Simulation summary

At the r²SCAN level, Ca<sub>2</sub>B<sub>2</sub>O<sub>5</sub> (P2<sub>1</sub>/c) (remark: or more) shows a hole mass in the heaviest direction of 50 mₑ.
According to r2SCAN+rVV10, NaSH (Imm2) has a hole mass in the heaviest direction of 7.61 mₑ, a holes' distance to the next band at their edge of 0.19 eV, a least vertical distance from the electrons' band to the next, near its edge of 1.87 eV, a holes' least distance to the next band, among the states near their edge of 0.10 eV, a distance from the electrons' edge to the other spin's of 0.00 eV and a distance from the holes' edge to the other spin's of 0.00 eV.
At the r2SCAN+rVV10 level, chalcopyrite AgInSe<sub>2</sub> shows a hole mass in the heaviest direction of 0.76 mₑ, a holes' distance to the next band at their edge of 0.18 eV, an electrons' least distance to the next band, among the states near their edge of 2.24 eV, a holes' least distance to the next band, among the states near their edge of 0.10 eV, a distance from the electrons' edge to the other spin's of 0.00 eV and a distance from the holes' edge to the other spin's of 0.00 eV.
According to r2SCAN+rVV10, Mg2NCl (R-3m) (remark: or more) has a hole mass in the heaviest direction of 50 mₑ.
At the r2SCAN+rVV10 level, BaMn2P2 (I4/mmm) shows a hole mass in the heaviest direction of 1.60 mₑ, a holes' distance to the next band at their edge of 0.22 eV, an electrons' least distance to the next band, among the states near their edge of 0.22 eV, a holes' least distance to the next band, among the states near their edge of 0.04 eV, a distance from the electrons' edge to the other spin's of 0.00 eV and a distance from the holes' edge to the other spin's of 0.00 eV.
According to r²SCAN, defect chalcopyrite CdIn<sub>2</sub>Te<sub>4</sub> has a hole mass in the heaviest direction of 0.59 mₑ, a holes' distance to the next band at their edge of 0.00 eV, an electrons' least distance to the next band, among the states near their edge of 0.51 eV and a holes' least distance to the next band, among the states near their edge of 0.00 eV.
According to PBE, Li<sub>2</sub>Ba<sub>3</sub>CuAs<sub>3</sub> (P-6m2) has a hole mass in the heaviest direction of 4.84 mₑ, a density-of-states mass of the holes of 0.88 mₑ, a holes' distance to the next band at their edge of 0.00 eV, a holes' least distance to the next band, among the states near their edge of 0.00 eV, a contrast between the electrons' and the holes' directions of 8.6 and a mean mass of the heavier carrier of 0.41 mₑ.
At the r2SCAN+rVV10 level, Rb<sub>2</sub>P<sub>2</sub>S<sub>6</sub> (Immm) shows a hole mass in the heaviest direction of 10.59 mₑ, a holes' distance to the next band at their edge of 0.26 eV, an electrons' least distance to the next band, among the states near their edge of 0.69 eV and a least vertical distance from the holes' band to the next, near its edge of 0.14 eV.
At the r2SCAN+rVV10 level, AgI (Cmcm) shows a hole mass in the heaviest direction of 0.91 mₑ, a holes' distance to the next band at their edge of 0.51 eV, an electrons' least distance to the next band, among the states near their edge of 0.87 eV and a holes' least distance to the next band, among the states near their edge of 0.13 eV.
According to r2SCAN+rVV10, BiBr (C2/m) has a hole mass in the heaviest direction of 1.01 mₑ, a holes' distance to the next band at their edge of 0.25 eV, an electrons' least distance to the next band, among the states near their edge of 0.24 eV, a holes' least distance to the next band, among the states near their edge of 0.16 eV, a greatest mass of either carrier in any direction of 2.90 mₑ and a greater of the two carriers' density-of-states masses of 0.62 mₑ.
According to r²SCAN, defect chalcopyrite CdGa<sub>2</sub>S<sub>4</sub> has a hole mass in the heaviest direction of 1.39 mₑ, a holes' distance to the next band at their edge of 0.02 eV, an electrons' least distance to the next band, among the states near their edge of 1.17 eV and a holes' least distance to the next band, among the states near their edge of 0.00 eV. Experiment gives it a hole mass of 0.59 m_e (single crystal, 10 K, analysis of measured exciton spectra).
At the r2SCAN+rVV10 level, SiSe<sub>2</sub> (Pna2<sub>1</sub>) shows a hole mass in the heaviest direction of 2.68 mₑ, a holes' distance to the next band at their edge of 0.15 eV, an electrons' least distance to the next band, among the states near their edge of 0.00 eV and a holes' least distance to the next band, among the states near their edge of 0.09 eV.